First-principles data

tetragonal AlVO₄ (I4̄), oxygen monovacancy (v_O) by r2SCAN with HSE06 band edges (remark: further charges may be stable) => no. of unpaired electrons for defect charge +2 0.00, no. of unpaired electrons for defect charge +1 1, no. of unpaired electrons for defect charge 0 0.00
Na2Mg(SeO4)2·2H2O (P-1) by r²SCAN => principal EFG component V_zz at the Na site -0.96 ×10²¹ V/m², EFG asymmetry parameter η at the Na site 0.54, magnitude of the Na quadrupole coupling constant 2.42 MHz, highest Na NQR frequency 1.27 MHz, principal EFG component V_zz at the Mg site -1.39 ×10²¹ V/m², EFG asymmetry parameter η at the Mg site 0.55
BeF₂(101̄1)/BeO(112̄0) stack by r2SCAN+rVV10 => work of separation 1.05 J m-2, d_min (film–substrate) 1.59 angstrom, interface dipole -0.0801 eV
In2Al2N3Sb (Pm) by r²SCAN => density of states within about 0.4 eV of the Fermi energy 0.126 states/eV per atom, maximum phonon frequency at Γ (simulation cell) 708.7 1/cm
winstanleyite (TiTe₃O₈) by r²SCAN => rms vibrational amplitude of titanium along a single axis at T = 0 K 0.040 angstrom, rms vibrational amplitude of tellurium along a single axis at T = 0 K 0.035 angstrom, rms vibrational amplitude of oxygen along a single axis at T = 0 K 0.061 angstrom
monoclinic CuScSnSe₃ (P2₁/m) by r²SCAN => 4p orbital population per Se atom (occupied states) 4.7, centroid of the occupied Se 4p PDOS (E_VBM = 0) -3.09 eV
hexagonal Li₂Rh (P6/mmm), spin-orbit: if heavy by phonons alone in r2SCAN, at 300 K => ρ_ph(300 K) from r2SCAN with any SOC correction 4.47 μΩ-cm, electronic mean free path ℓ at T = 300 K from r²SCAN, with any spin–orbit coupling correction included 26.9 nm
rhombohedral CsPaSb₂ (R3̄m) by r2SCAN+rVV10 => electron band mass 14.00 m_0
monoclinic BaRh₂Si₉ (C2/c), antimony-on-silicon substitution (SbSi), site 4e at 0 0.75 0.25, in the growth that favours it most by r2SCAN with HSE06 band edges (remark: further charges may be stable) => formation energy E_f of the defect with charge +1 for a Fermi level at the top of the valence band 1.67 eV, formation energy E_f of the defect with charge 0 for a Fermi level at the top of the valence band 2.00 eV
orthorhombic InAsSe₃ (Cmc2₁), (010) slab, Se-terminated, with Se and As beneath, from the bulk band edges by r2SCAN+rVV10 => surface IP 5.66 eV
monoclinic LaMg₃Pt (P2₁/m) by r²SCAN => absorptive part of the interband relative permittivity at 3 eV 8.3, absorptive part of the interband relative permittivity at 5 eV 4.7
orthorhombic AlSiP₃ (Pnma), oxygen-on-phosphorus substitution (OP), site 4c at 0.11 0.25 0.09 by r2SCAN with HSE06 band edges => (0/+1) defect level above the top of the valence band 0.86 eV, (0/+1) defect level below the bottom of the conduction band 0.01 eV
rhombohedral FeAuF₆ (R3̄), at 300 K by r2SCAN+U => percentage ratio of third-order to harmonic forces under classical thermal sampling 22, percentage contribution of four-phonon processes to the scattering of heat-carrying phonons 10, coherence contribution to lattice thermal conductivity in percent 4
junction between Al₀.₈₁₂₅Ga₀.₁₈₇₅As₀.₆₂₅Sb₀.₃₇₅ and Al₀.₆₈₇₅Ga₀.₃₁₂₅As₀.₅P₀.₀₆₂₅Sb₀.₄₃₇₅ (substrate: InP(001)) by HSE06 with spin–orbit coupling => CBM of Al₀.₆₈₇₅Ga₀.₃₁₂₅As₀.₅P₀.₀₆₂₅Sb₀.₄₃₇₅ relative to Al₀.₈₁₂₅Ga₀.₁₈₇₅As₀.₆₂₅Sb₀.₃₇₅ 0.051 eV, VBM of Al₀.₈₁₂₅Ga₀.₁₈₇₅As₀.₆₂₅Sb₀.₃₇₅ relative to Al₀.₆₈₇₅Ga₀.₃₁₂₅As₀.₅P₀.₀₆₂₅Sb₀.₄₃₇₅ -0.071 eV, computed E_g(Al₀.₈₁₂₅Ga₀.₁₈₇₅As₀.₆₂₅Sb₀.₃₇₅) 1.522 eV, computed E_g(Al₀.₆₈₇₅Ga₀.₃₁₂₅As₀.₅P₀.₀₆₂₅Sb₀.₄₃₇₅) 1.503 eV
tetragonal Ba₄Sn₃O₁₀ (I4/mmm), tin interstitial (Snᵢ) by HSE => (+2/+4) defect level above the top of the valence band 1.87 eV, (+2/+4) defect level below the bottom of the conduction band 1.26 eV, (+1/+2) defect level above the top of the valence band 3.06 eV, (+1/+2) defect level below the bottom of the conduction band 0.06 eV, (0/+1) defect level above the top of the valence band 3.11 eV, (0/+1) defect level below the bottom of the conduction band 0.01 eV
Ta5MoMn4 (P4/mmm) by r²SCAN => E_f -0.11 eV per atom
monoclinic Ba₂SnAs₂ (P2₁/c) by r2SCAN+rVV10 => B/G 1.70, longitudinal sound velocity 3.46 km/s, shear-wave speed c_s 1.99 km/s, Debye-averaged speed of sound 2.21 km/s, θ_D 205 K, lower limit of lattice thermal conductivity 0.40 W/m·K
monoclinic C₂₆H₁₀F₄S₄ (P2₁/c), at 2 GPa by rVV10 => volume 10.2 Å³/atom [observed: C26H10F4S4 (P21/c) at ambient pressure: volume 11.46 Å³/atom (113 K, diffraction)]
wurtzite LiBr (P6₃mc) by HSE => computed VBM–CBM gap 6.21 eV [observed: LiBr (NaCl structure, Fm-3m): band gap 7.95 eV]
monoclinic CsFeUN₃ (P2₁/m) by r²SCAN => hole effective mass along b 0.62 m_0, hole mass m_h at 11 degrees from [101] 45 m_0
LiNbO3-type ZnTiO₃, rhenium-on-zinc substitution (ReZn), 1 in 8 by GGA-PBEsol => substitutional energy 2.68 eV
tetragonal Pd₁₄ZnAl (P4/mmm) by r²SCAN => palladium 4d density of states at the Fermi energy per eV per palladium atom 1.18, zinc 3d density of states at the Fermi energy per eV per zinc atom 0.006, aluminum 3p density of states at the Fermi energy per eV per aluminum atom 0.16
orthorhombic CTe₂ (Pbcn), at 0.5 GPa by TASK => computed VBM–CBM gap 1.28 eV
amorphous AlN, F on N's site, mean over sites by r²SCAN (remark: the same calculation in HSE06 failed its lab check in oxides; a learned potential made the glass) => (+1/+2) defect level above the top of the valence band 1.83 eV, (0/+1) defect level above the top of the valence band 1.67 eV, (0/+2) defect level above the top of the valence band 1.75 eV